Calculated properties

Li6PdBr6Cl2 (#139) by r2SCAN -> volume per atom 21.3 Å³ per atom
LiInTe2 (lithium indium telluride) (#166) by r2SCAN+rVV10 -> volume per atom 26.9 Å³ per atom
CaInTe2 (#141) by r2SCAN+rVV10 -> volume per atom 31.3 Å³ per atom
K2MnSnTe4 (#121) by r2SCAN+rVV10 -> volume per atom 33.2 Å³ per atom
MoTaW2 (#99) by optB88-vdW -> volume per atom 16.5 Å³ per atom
CuBrCl5 (P-1) by r2SCAN+rVV10 -> volume per atom 27.6 Å³ per atom
Mg3AuCd3Ga2 (#189) by r2SCAN -> volume per atom 19.9 Å³ per atom
rock-salt HfN (Fm-3m) by BLYP -> volume per atom 12.2 Å³ per atom [measured: volume = 11.53 Å³/atom (diffraction)]
Na4CdO3 (#44) by r2SCAN -> volume per atom 15.0 Å³ per atom
NiAs-type SnCu by PW91 -> volume per atom 19.4 Å³ per atom [measured: volume = 19.33 Å³/atom (diffraction)]
K3Nb(O2)4 (I-42m) by r2SCAN+rVV10 -> volume per atom 14.6 Å³ per atom
CdSe (Fm-3m) by MACE-MPA-0 (machine-learned potential) -> volume per atom 23.7 Å³ per atom [measured: CdSe (P63mc): volume = 28.05 Å³/atom (diffraction)]
NaMnF4 (#15) by r2SCAN+U+rVV10 -> volume per atom 11.9 Å³ per atom [measured: NaMnF4 (P21/c): volume = 12.81 Å³/atom (diffraction)]
SrSnGeSe4 (#40) by r2SCAN+rVV10 -> volume per atom 27.8 Å³ per atom
Mo3Ag (#221) by PET-OMat-S (machine-learned potential) -> volume per atom 15.9 Å³ per atom
B2SeS (R3m) by r2SCAN -> volume per atom 15.8 Å³ per atom
AuCu3-type ScIn3 (#221) by PET-OMAD-S (machine-learned potential) -> volume per atom 22.0 Å³ per atom [measured: volume = 22.18 Å³/atom (diffraction)]
Y3TlZn2 (#164) by optB88-vdW -> volume per atom 24.1 Å³ per atom
Ga2SiF6 (#225) by r2SCAN+rVV10 -> volume per atom 14.2 Å³ per atom
dolomite CaMgC2O6, at 4 gigapascals by RPBE -> volume per atom 11.0 Å³ per atom [measured: CaMgC2O6 (R-3) at ambient pressure: volume = 10.72 Å³/atom (diffraction)]
WTa2 (#164) by LDA -> volume per atom 16.5 Å³ per atom
K2UReO6 (Fm-3m) by r2SCAN+U -> volume per atom 13.9 Å³ per atom
Sr2Re6S11 (#167) by r2SCAN -> volume per atom 20.1 Å³ per atom
SrPb2Bi2 (#164) by r2SCAN -> volume per atom 38.5 Å³ per atom
Pt (platinum) by RPBE -> volume per atom 15.9 Å³ per atom [measured: volume = 15.08 Å³/atom (diffraction)]
BaCaPb (#62) by PBE -> volume per atom 39.6 Å³ per atom
LaCuSi (#194) by r2SCAN -> volume per atom 21.5 Å³ per atom [measured: volume = 21.41 Å³/atom (diffraction)]
InAlS2 (#43) by PBE -> volume per atom 25.5 Å³ per atom
KCuMn3S4 (#67) by PBE -> volume per atom 23.1 Å³ per atom
rock-salt PbTe (Fm-3m), at 3 GPa by GFN1-xTB (tight binding) -> volume per atom 29.3 Å³ per atom [measured: PbTe (Fm-3m) at ambient pressure: volume = 33.60 Å³/atom (diffraction)]
CsZnCl3 (#38) by r2SCAN -> volume per atom 29.0 Å³ per atom
TiMoH3 (#129) by r2SCAN -> volume per atom 8.0 Å³ per atom